DFT results

Within r2SCAN, quasi-harmonic to first order, at constant pressure, with the electrons' part, if any, MgNbIrZn (space group #216) is found to have a heat capacity at constant pressure at 300 K by r2SCAN of 93.6 J/(mol K).

Mg2MoO4 (space group Fd-3m) was studied in r2SCAN, quasi-harmonic to first order, at constant pressure, with the electrons' part, if any, where its heat capacity at constant pressure at 300 K by r2SCAN equals 133.7 J/(mol K).

Within r2SCAN, quasi-harmonic to first order, at constant pressure, with the electrons' part, if any, YBO3 (space group R-3c) is found to have a heat capacity at constant pressure at 300 K by r2SCAN of 81.5 J/(mol K).

Ti4MoC5 (space group R-3m) was studied in r2SCAN, quasi-harmonic to first order, at constant pressure, with the electrons' part, if any, where its heat capacity at constant pressure at 300 K by r2SCAN equals 179 J/(mol K).

Within r2SCAN, quasi-harmonic to first order, at constant pressure, with the electrons' part, if any, CaDyScSe$_4$ (space group #62) is found to have a heat capacity at constant pressure at 300 K by r2SCAN of 170.1 J/(mol K).

Within r2SCAN+rVV10, quasi-harmonic to first order, at constant pressure, with the electrons' part, if any, KC$_4$ (space group #71) is found to have a heat capacity at constant pressure at 300 K by r2SCAN of 62.5 J/(mol K).

V$_4$Mn$_3$Al (space group #160) was studied in r2SCAN, quasi-harmonic to first order, at constant pressure, with the electrons' part, if any, where its heat capacity at constant pressure at 300 K by r2SCAN equals 186.4 J/(mol K).

Within r2SCAN, quasi-harmonic to first order, at constant pressure, with the electrons' part, if any, B1 NaF is found to have a heat capacity at constant pressure at 300 K by r2SCAN of 46.8 J/(mol K). Experimentally, it has a heat capacity of 46.9 J/(mol K) (300 K).